First-principles data

At the PBEsol level, TiFe<sub>2</sub>Si (Fm-3m) (at the lattice parameters of TiFe<sub>2</sub>Ge) shows a bulk modulus of 205 GPa.
According to r²SCAN, Nb<sub>4</sub>V<sub>2</sub>Si<sub>5</sub> (Ibam) has a bulk modulus of 204 GPa.
At the r²SCAN level, CaNi<sub>2</sub>SiP (P4/nmm) shows a bulk modulus of 131 GPa.
According to EAM (force field), CoPdNi<sub>3</sub> (R3m) has a bulk modulus of 162 GPa.
According to r²SCAN, ordered Ba<sub>0.5</sub>Sr<sub>0.5</sub>ZnF<sub>4</sub> (I-4) has a bulk modulus of 61 GPa.
At the r²SCAN level, Ca<sub>4</sub>Ag<sub>3</sub>Ga (Pmm2) shows a bulk modulus of 38 GPa.
At the r²SCAN level, FePd<sub>3</sub> (Imm2) shows a bulk modulus of 176 GPa. In the lab, FePd3 (atomically ordered cubic (Cu3Au type), Pm-3m) shows a bulk modulus of 183 GPa (high-pressure powder neutron diffraction).
According to r²SCAN, MgRhAuZn (Pmmm) has a bulk modulus of 139 GPa.
At the SCAN level, cubic SrF<sub>2</sub> shows a bulk modulus of 82 GPa. In experiments on it, the bulk modulus is 71.37 GPa (fluorite, 298 K, adiabatic, ultrasonic pulse).
At the r²SCAN level, Zr<sub>3</sub>NbFe<sub>4</sub> (P4/mmm) shows a bulk modulus of 144 GPa.
According to PET-MAD-S 1.6 (machine-learned potential), Cs4Li4Te3S (I4mm) has a bulk modulus of 16 GPa.
At the r²SCAN level, Nb<sub>2</sub>NiGa<sub>3</sub> (P6<sub>3</sub>/mmc) shows a bulk modulus of 178 GPa.